Simulation summary

We ran DFT (r2SCAN) on Cs2Ca2H2Cl3F (space group Fmmm) and found that its orientationally averaged effective hole mass (harmonic average) is 1.110 m₀, its Voigt–Reuss–Hill shear modulus is 18.50 GPa, its Young's modulus E in the Hill approximation is 45.97 GPa, its Hill-averaged Poisson ratio is 0.243, its longitudinal wave velocity of the polycrystalline aggregate is 4.199 km/s and its transverse elastic wave velocity in the polycrystal is 2.448 km/s.
When C9H10NO9Tb (space group P-1) is calculated with r2SCAN+rVV10, the volume is 9.8 Å³/atom.
We ran r2SCAN+rVV10 on 76.5HfO2–23.5Sc2O3 glass (mol%) (remark: a learned potential made the glass) and found that its Cahill-Pohl minimum thermal conductivity at room temperature is 0.99 W/mK, its high-temperature limit of the Cahill-Pohl minimum thermal conductivity is 1.1 W/mK, its longitudinal sound velocity is 5.21 km/s and its shear wave speed is 2.72 km/s.
When Nb8Ru (space group Fmmm) is calculated with r2SCAN+rVV10, from the optical spectrum, the intraband plasma frequency is 5.96 eV.
Measurements on ZrB2 (P6/mmm) find a bulk modulus of 240.1 GPa (single crystal, 300 K, rectangular parallelepiped resonance). We ran vdW-DF-cx on AlB2-type ZrB2 (space group P6/mmm) and found that its K0 is 245 GPa.
When a C substitutional on N (C_N) in calcium nitride fluoride (space group Fd-3m) is calculated with DD-RSH-CAM, the trap level Et − Ev (0/+) is 1.75 eV, the donor ionization energy (0/+) is 2.10 eV, the acceptor ionization energy (-/0) is 2.79 eV and the trap depth Ec − Et (-/0) is 1.06 eV.
We ran DFT (r2SCAN) on Eu2RhIrSn4 (space group Amm2) and found that its Eu 5d partial density of states at the Fermi level per eV per Eu atom is 0.35, its Eu 4f partial density of states at the Fermi level per eV per Eu atom is 0.81, its Rh 4d partial density of states at the Fermi level per eV per Rh atom is 0.40, its Ir 5d partial density of states at the Fermi level per eV per Ir atom is 0.44, its Sn 5s partial density of states at the Fermi level per eV per Sn atom is 0.050 and its Sn 5p partial density of states at the Fermi level per eV per Sn atom is 0.25.
We ran DFT (r2SCAN) on ZrTi2CuO (space group I4/mcm) (on the lattice of ZrTi2PdO) and found that its ρ(300 K) is 101.4 μΩ·cm.
When F on O's site next to a vacancy of Ti in rutile TiO2 (space group P42/mnm) is calculated with hybrid DFT (HSE06) (remark: sensitive to the host's soft mode; the host may rearrange around F_O–v_Ti(+1); F_O–v_Ti can rearrange into a lower defect; the host may rearrange around v_Ti(0)), the Eb (isolated defects minus complex) for F_O^{+} + V_Ti^{0} ⇌ (F_O–V_Ti)^{+} is 0.32 eV.
We ran DFT (r2SCAN) on Ti3VN4 (space group Cmmm) (-2.25% biaxial strain in the (001) plane, other dimensions held) and found that its electronic DOS in a window of about ±0.2 eV centered on the Fermi energy is 0.442 states/eV per atom, its strain energy is 23.43 meV/atom and its average in-plane normal stress (+ tensile, − compressive) is -18.50 GPa.
We ran r2SCAN+rVV10 on W5Si3(110) on top of PrCuS2(001) and found that its minimum atom–atom distance between film and substrate is 2.43 angstrom and its interface dipole Δ is 0.39 eV.
When TlTaS3 (101) (space group Pnma) (outermost layer S, subsurface Tl, from the bulk band edges) is calculated with hybrid DFT (HSE06), the surface ionization energy is 5.97 eV.
We ran r2SCAN+rVV10 on Fr3OI (space group P63/mmc) and found that its ΔEf is -1.43 eV per atom.
When BaPdBi3 (space group Pmn21) is calculated with r2SCAN+rVV10, the volume-normalized absorption cross section of a small nanosphere in water (400–700 nm) is 18 μm²/μm³ and the volume-normalized absorption cross section of a small nanosphere in water (700–1350 nm) is 6.0 μm²/μm³.
When FeCrIrO6 (space group P-31c) (at 300 K) is calculated with r2SCAN+U, the median free path of the heat carriers is 25 nm, the median group speed of heat-conducting phonon modes is 3.1 km/s and the median phonon scattering time for heat-carrying modes is 6.3 ps.
When Sr2ZrPbO6 (space group P21/c) is calculated with HSE06+BSE, the binding energy of the first direct exciton is 0.566 eV and the real part of the complex refractive index at 589 nm with excitonic effects is 2.239.